Simulation summary

* VRhGe (vanadium rhodium germanide) [#62]: DFT-r2SCAN maximum local magnetic moment 1.93 Bohr magnetons, volume magnetization μ0M 0.00 T, abs((N_↑ − N_↓)/(N_↑ + N_↓)) at EF 0.0 %, energetic preference for ferromagnetism over the lowest-lying alternative ordering -103 meV per magnetic atom
* BaSnF4 [P4/nmm], sheet, 2 layers: PBE+D3 cleavage energy 0.2 J m⁻²
* marcasite-type RuSb2: DFT-r2SCAN ρ 8.87 g/cm³, E_hull (compound itself excluded from the hull) -139 meV per atom, crystal binding energy relative to isolated atoms 4.08 eV/atom; vs experimental value: density = 9.18 g/cm³ (loellingite, 298 K)
* Ga5InB2O12 [#31]: DFT-r2SCAN net magnetic moment μ 0.0 μB per atom
* Hf2TiS6 [C2/m], sheet, 2 layers: DFT-HSE06 calculated direct gap Eg,dir 1.431 eV
* KMgAs (potassium magnesium arsenide) [#129]: revTPSS calculated energy gap 1.4 eV
* AuAgIn [F-43m]: PET-OMat-S (machine-learned potential) wavenumber of the lowest-lying optical phonon at the Brillouin zone centre (negative if imaginary) 95.79 cm⁻¹
* TiNi intermetallic [#129]: DFT-PBEsol ρ 6.728 g/cm³, ⟨dNN⟩ 2.473 Å, cell parameter a 3.063 Å, c 5.607 Å, average of the 9 shortest interatomic distances from the Ni site 2.540 Å; vs experimental value: TiNi (austenite, Pm-3m): density = 6.45 g/cm³
* TaMo intermetallic [#129], SL with (m, n) = (2, 2): DFT-PBEsol N(E) within ~0.4 eV of EF 0.623 states/eV per atom, intraband plasma frequency ωp (isotropic average) 7.630 eV, free-carrier plasma energy in the ab plane 7.776 eV, c-axis unscreened plasma energy 7.330 eV, ⟨ρλ⟩ (orientational average) 7.118 10⁻¹⁶ Ω m², (ρλ)_ab 6.816 10⁻¹⁶ Ω m²
* Ru2PmCP [#63]: PBEsol, fully quasi-harmonic direction-averaged CLTE (PBEsol, full QHA, T = 300 K) 6.9 10⁻⁶/K
* bcc Nb (110) surface: DFT-r2SCAN surface energy 2.2 J m⁻²; vs experimental value: Nb (Im-3m): mean surface energy = 2.1 J/m² (high temperature, near melting point)
* Al2PSb [P-4m2], +2.4% uniaxial strain along [110]: PBEsol+D3(BJ) elastic strain energy 2.853 meV per atom, uniaxial stress (tension positive) 1.685 GPa
* KCu3S2 [P-3m1]: the learned potential PET-MAD, at its own relaxed structure and not DFT's equilibrium volume predicted by a machine-learned interatomic potential 22.90 Å³ per atom, MLIP formation energy (MLIP-relaxed structures) -0.598 eV/atom, MLIP energy above competing phases (MLIP-relaxed structures) -10 meV per atom; vs experimental value: KCu3S2 (C2/m): volume = 18.23 Å³/atom (diffraction)
* CsCuHfS3 (cesium copper hafnium sulfide) [#63]: DFT-r2SCAN ρ 5.48 g/cm³, E_hull (compound itself excluded from the hull) -87 meV per atom, crystal binding energy relative to isolated atoms 4.79 eV/atom
* CaMg2N2 (calcium magnesium nitride) [#164]: DFT-PBE hole conductivity effective mass (directional harmonic mean) 0.476 m₀
* Au4Si [I-42m]: DFT-r2SCAN ΔHf 0.0 eV/atom